hybrid DFT (HSE06) run on tetragonal FrLiMgPo2 (I-4m2) finished: calculated E_gap = 2.10 eV
DFT (PBEsol) run on hexagonal ZnTe (P6_3mc), initialized in form 2 of P63mc finished: calculated minimum vertical band gap = 1.252 eV; vs experiment: ZnTe (F-43m): band gap = 2.26 eV
r2SCAN+rVV10 run on C15H16O2 (P21) finished: ΔE_hull = 179 meV per atom, crystal binding energy relative to isolated atoms = 4.94 eV/atom, density ρ = 1.46 g/cc
r2SCAN+U shifted to the HSE06 gap run on orthorhombic Li2CoGaF8 (Cmmm) finished: RI at 589 nm (along a) = 1.61, index of refraction for b-polarized light (589 nm) = 1.47, c-axis refractive index at 589 nm = 1.52
r2SCAN+rVV10 with HSE06 band edges run on Mg3ZnSe4 (P-43m), Mg vacancy, in the growth that favours it most (remark: further charges may be stable) finished: E_f(q = +4, E_F = E_VBM) = 1.77 eV, E_f(q = +3, E_F = E_VBM) = 1.12 eV, E_f(q = +2, E_F = E_VBM) = 1.12 eV, E_f(q = 0, E_F = E_VBM) = 2.62 eV, E_f(q = -1, E_F = E_VBM) = 3.31 eV, E_f(q = -2, E_F = E_VBM) = 5.22 eV
DFT (r2SCAN) run on Y2NiAlSi (Imm2) finished: occupation n_4d per Y atom = 2.1, band center ε_4d − E_F of occupied Y states = -2.11 eV, occupation n_3d per Ni atom = 8.9, band center ε_3d − E_F of occupied Ni states = -1.90 eV, occupation n_3p per Al atom = 2.4, band center ε_3p − E_F of occupied Al states = -2.65 eV
r2SCAN with HSE06's shift run on a-Si0.86Ba0.09Al0.05OxNy (N/(N+O) = 0.65) (remark: a learned potential made the glass) finished: calculated optical gap E_opt from Tauc extrapolation = 4.84 eV, n at 633 nm = 1.871
DFT (r2SCAN) run on hexagonal NpPt3 (P6_3/mmc) finished: occupation n_6d per Np atom = 2.8, band center ε_6d − E_F of occupied Np states = -4.04 eV, occupation n_5f per Np atom = 3.9, band center ε_5f − E_F of occupied Np states = -1.71 eV, occupation n_5d per Pt atom = 8.9, band center ε_5d − E_F of occupied Pt states = -3.55 eV